{"compound": "KLi4NBr2", "space_group": "R-3m", "method": "GGA-PBEsol", "remark": "doubtful", "mean electronic dielectric constant ε∞": 3.944, "long-wavelength refractive index n∞ averaged over polarisation directions": 1.986}
{"compound": "Ruddlesden-Popper Sr₂TiO₄", "system": "+3% uniaxial strain along [110]", "method": "GGA-PBEsol", "mean electronic dielectric constant ε∞": 5.041, "long-wavelength refractive index n∞ averaged over polarisation directions": 2.245, "lab value": "unstrained Sr2TiO4 (I4/mmm): electronic permittivity = 4.5 (powder, infrared reflectivity fit)"}
{"compound": "Cd2 P2 Sr1", "space_group": "P-3m1", "system": "on the lattice of CaCd2P2", "method": "GGA-PBEsol", "remark": "doubtful", "mean electronic dielectric constant ε∞": 12.20, "long-wavelength refractive index n∞ averaged over polarisation directions": 3.493}
{"compound": "Mo1 N8 W3", "space_group": "P-6m2", "method": "GGA-PBEsol", "mean electronic dielectric constant ε∞": 13.98, "long-wavelength refractive index n∞ averaged over polarisation directions": 3.739}
{"compound": "Cd2 In3 O8 Sc1", "space_group": "R-3m", "method": "GGA-PBEsol", "mean electronic dielectric constant ε∞": 4.836, "long-wavelength refractive index n∞ averaged over polarisation directions": 2.199, "optical birefringence (extraordinary minus ordinary)": 0.009}
{"compound": "Hf1 Pt1 Ru1 Sb2 Ti1", "space_group": "Cc", "system": "+2.4% uniaxial strain along [010], other dimensions held", "method": "GGA-PBEsol", "remark": "doubtful", "mean electronic dielectric constant ε∞": 18.87, "long-wavelength refractive index n∞ averaged over polarisation directions": 4.344}
{"compound": "Cs1 I2", "space_group": "C2/m", "system": "-2% biaxial strain in the (100) plane", "method": "r²SCAN+D3(BJ)", "mean electronic dielectric constant ε∞": 4.189, "long-wavelength refractive index n∞ averaged over polarisation directions": 2.047}
{"compound": "Cl1 O2 Rb1", "space_group": "Cmcm", "method": "AK13", "mean electronic dielectric constant ε∞": 2.211, "long-wavelength refractive index n∞ averaged over polarisation directions": 1.487}
{"compound": "Cl3 Fr1 In2", "space_group": "I4/mmm", "method": "r²SCAN", "mean electronic dielectric constant ε∞": 3.599, "long-wavelength refractive index n∞ averaged over polarisation directions": 1.897}
{"compound": "Au1 O6 Sc1 Sr2", "space_group": "Fm-3m", "method": "LDA", "mean electronic dielectric constant ε∞": 5.954, "long-wavelength refractive index n∞ averaged over polarisation directions": 2.440, "optical birefringence (extraordinary minus ordinary)": 0.000}
{"compound": "Cu1 H3 Sr1", "space_group": "Cmc2₁", "system": "at 5 GPa", "method": "GGA-PBEsol", "remark": "doubtful", "mean electronic dielectric constant ε∞": 6.997, "long-wavelength refractive index n∞ averaged over polarisation directions": 2.645}
{"compound": "K1 Na1 O6 Ta2", "space_group": "Amm2", "system": "at 5 GPa", "method": "GGA-PBEsol", "mean electronic dielectric constant ε∞": 5.360, "long-wavelength refractive index n∞ averaged over polarisation directions": 2.315}
{"compound": "Mg5 S1 Se2 Te2", "space_group": "Cm", "method": "GGA-PBEsol", "mean electronic dielectric constant ε∞": 5.125, "long-wavelength refractive index n∞ averaged over polarisation directions": 2.264}
{"compound": "Mg2 Se1 Te1", "space_group": "P4/mmm", "method": "r²SCAN", "mean electronic dielectric constant ε∞": 6.629, "long-wavelength refractive index n∞ averaged over polarisation directions": 2.575}
{"compound": "Br2 Ga1 I1", "space_group": "P6₃/mmc", "method": "GGA-PBEsol", "remark": "doubtful", "mean electronic dielectric constant ε∞": 5.529, "long-wavelength refractive index n∞ averaged over polarisation directions": 2.352}
{"compound": "YAuO2", "space_group": "R-3m", "method": "EV93", "mean electronic dielectric constant ε∞": 5.146, "strong optical absorption onset E_onset at 10 μm⁻¹ [eV]": 3.124, "reflectance at 589 nm [%]": 18.04, "589 nm refractive index": 2.477, "extinction coefficient k at 589 nm": 0.000, "193 nm refractive index": 2.130}